DFT (r2SCAN) gives CoZr3Ge2 (Pnma, #62) a formation enthalpy of -0.73 eV per atom.

r2SCAN+rVV10 predicts that BiPtBaAs (Cmcm, #63) has a bismuth 6p occupation number per atom of 3.8, a Bi 6p-band center vs. EF (occupied states) of -2.65 eV, an arsenic 4s occupation number per atom of 1.8, an As 4s-band center vs. EF (occupied states) of -11.27 eV, an arsenic 4p occupation number per atom of 3.8 and an As 4p-band center vs. EF (occupied states) of -3.79 eV.

r2SCAN+rVV10 shifted to the HSE06 gap predicts that K5AuP2 (P63/mmc) has a calculated onset–gap separation (E_onset − E_gap) of 0.47 eV, a direct absorption onset at α = 10 μm⁻¹ of 2.27 eV, a coefficient of direct absorption for 589 nm light of 3.8 per μm and a limiting efficiency of a 0.5-micrometre-thick solar cell based on the direct absorption spectrum of 21.4 %.

r2SCAN+rVV10 predicts that BaSrMgSe3 (Pnma) has a conduction-band effective mass of 0.49 m_0.

hybrid DFT (HSE06) gives MgGa6Al (P4/mmm) (at 10 GPa) (remark: doubtful: the k-mesh, or the interpolation on it, may be too coarse) a density of states N(E) averaged over approximately EF ± 0.2 eV of 0.287 states/eV per atom.

DFT (r2SCAN) predicts that Al4Cu2Pd (I4/mmm, #139) has a real part ε1 of the complex permittivity for 633 nm light of 0.05 and an imaginary permittivity ε″ at 633 nm of 28.

r2SCAN+D3(BJ) predicts that Ga2AgLiSe4 (I-42m, #121) (on the lattice of LiAgGa2S4) has a calculated smallest direct gap of 1.721 eV. In experiments on unstrained Li0.5Ag0.5GaSe2 (alloy, I-42d), the band gap is 2.2 eV.

r2SCAN+rVV10 gives InCeRa3S6 (R-3c, #167) an In–S nearest-neighbor distance of 2.66 Å, a Ce–S nearest-neighbor distance of 2.86 Å and a Ra–S nearest-neighbor distance of 3.25 Å.

hybrid DFT (HSE06) predicts that wurtzite ZnTe (P63mc, #186) has a clamped-ion dielectric permittivity ε(∞) of 7.20, an index of refraction (n) of 2.68, a birefringence of 0.030, a sub-bandgap reflectance of 0.209 and an αe of 9.05 Å³ per formula unit. In the lab, ZnTe (F-43m) shows a refractive index of 2.98 (visible). In the lab, ZnTe (sphalerite, F-43m) shows an electronic permittivity of 7.28.

DFT (r2SCAN) predicts that MoLa2SiO8 (P21/c, #14) has a hole effective mass at 2° from the c axis of 3.4 m_0, an effective hole mass parallel to b of 4.3 m_0 and a hole effective mass mh* at 2° from the (100) normal of 17 m_0.

DFT (r2SCAN) predicts that Gd2CaO4 (Pnma, #62) has a F_vib including zero-point energy at 50 K of 50 meV atom⁻¹, a F_vib including zero-point energy at 100 K of 48 meV atom⁻¹, a F_vib including zero-point energy at 200 K of 36 meV atom⁻¹, a F_vib including zero-point energy at 298 K of 15 meV atom⁻¹, a F_vib including zero-point energy at 600 K of -89 meV atom⁻¹ and a F_vib including zero-point energy at 1000 K of -284 meV atom⁻¹.

r2SCAN and HSE06 gives Nb2AgBa3O9 (C2/m, #12) a clamped-ion dielectric permittivity ε(∞) of 5.01, a lattice contribution to the static dielectric constant of 61.1, an index of refraction (n) of 2.24, a birefringence of 0.234, a sub-bandgap reflectance of 0.146 and an αe of 29.8 Å³ per formula unit.